First-principles data

| formula | symmetry | observed | functional | Cp at 300 K [J/(mol K)] | specific heat capacity at 300 K [J g⁻¹ K⁻¹] | electronic specific heat Cel [J/(mol K)] |
|---|---|---|---|---|---|---|
| theta-CuAl2 | - | heat capacity = 73.56 J/(mol K) (290 to 373 K, mean over 17-100 C) | r²SCAN | 70.8 | 0.602 | 0.6 |
| Sc2GeSe | R-3m | - | r²SCAN | 95.6 | 0.396 | 0.4 |
| L12 ScRh3 | - | - | r²SCAN | 98.8 | 0.279 | 2.4 |
| Rh | Fm-3m | heat capacity = 25 J/(mol K) | r²SCAN | 24.9 | 0.242 | 0.9 |
| Bi12NbO20 | I23 | - | r²SCAN | 713 | 0.244 | 3 |
| Mo3Zn2N | P4132 | - | r²SCAN | 136.8 | 0.316 | 2.4 |
| Mo3Te4 | R-3 | - | r²SCAN | 170.1 | 0.213 | 2.1 |
| C40 TiSi2 | P6222 | Ti0.33333Si0.66667 (alloy, Fddd): heat capacity = 22 J/(mol K) (298.15 K, differential scanning calorimetry) | r²SCAN | 66.3 | 0.638 | 0.9 |
| Ta5Ga3 | I4/mcm | - | r²SCAN | 194.4 | 0.175 | 3.2 |
| TaRu3 | P-6m2 | - | r²SCAN | 98.0 | 0.203 | 2.8 |
| Ti2GaN | P63/mmc | - | r²SCAN | 83.2 | 0.463 | 1.2 |
| eta-carbide Mo3Co3C | - | - | r²SCAN | 159.6 | 0.336 | 4.2 |
| WC-type MoN | P-6m2 | - | r²SCAN | 42.0 | 0.382 | 0.8 |
| LaPtGe | I41md | - | r²SCAN | 75.0 | 0.184 | 1.2 |